Within PET-OMat-S (machine-learned potential), ScPt5In2 (I4/mmm) is found to have a lowest q = 0 optical phonon frequency ν_opt (minus sign if imaginary) of 69.61 cm^-1.
Within rVV10, monoclinic PdNb2S6 (C2/m) is found to have a lowest q = 0 optical phonon frequency ν_opt (minus sign if imaginary) of 77.00 cm^-1.
tetragonal La3AuGa2 (P4/mmm) (under biaxial strain of -1.5% in the (001) plane) was studied in HSE, where its lowest q = 0 optical phonon frequency ν_opt (minus sign if imaginary) equals 46.75 cm^-1.
hexagonal WSe2 (P63mc) was studied in r2SCAN+D3(BJ), where its lowest q = 0 optical phonon frequency ν_opt (minus sign if imaginary) equals 10.86 cm^-1, its lattice thermal conductivity (κxx + κyy + κzz)/3 at 300 K equals 36.07 W/m·K, its lattice contribution to the thermal conductivity normal to the c axis at 300 K equals 53.43 W/m·K and its average κL at 300 K (isotopically pure) equals 38.85 W/m·K. In the lab, WSe2 (P63/mmc) shows a thermal conductivity of 40 W/(m K) (in the basal plane, 295 K, time-domain thermoreflectance).
Within r2SCAN+D3(BJ), monoclinic SbS2 (C2) is found to have a lowest q = 0 optical phonon frequency ν_opt (minus sign if imaginary) of 21.49 cm^-1.
tetragonal Ca6AgAuIn4 (I4/mmm) was studied in GGA-PBEsol, where its lowest q = 0 optical phonon frequency ν_opt (minus sign if imaginary) equals 24.19 cm^-1.
Within r²SCAN, monoclinic InAlTe3 (Cc) is found to have a lowest q = 0 optical phonon frequency ν_opt (minus sign if imaginary) of 37.62 cm^-1.
trigonal PtTe2 (P-3m1) was studied in optB88-vdW, where its lowest q = 0 optical phonon frequency ν_opt (minus sign if imaginary) equals 98.03 cm^-1.
Within PET-MAD-S 1.6 (machine-learned potential), tetragonal BaSnN2 (P4/nmm) is found to have a lowest q = 0 optical phonon frequency ν_opt (minus sign if imaginary) of 85.70 cm^-1.
orthorhombic InGaS3 (Cmc21) was studied in MACE-MPA-0+D3(BJ) (machine-learned potential), where its lowest q = 0 optical phonon frequency ν_opt (minus sign if imaginary) equals 45.38 cm^-1.
hexagonal Hg3S2Se (P63mc) was studied in r²SCAN, where its lowest q = 0 optical phonon frequency ν_opt (minus sign if imaginary) equals 15.17 cm^-1.
Within EAM (force field), Zr4NiCo (I422) is found to have a lowest q = 0 optical phonon frequency ν_opt (minus sign if imaginary) of 98.87 cm^-1.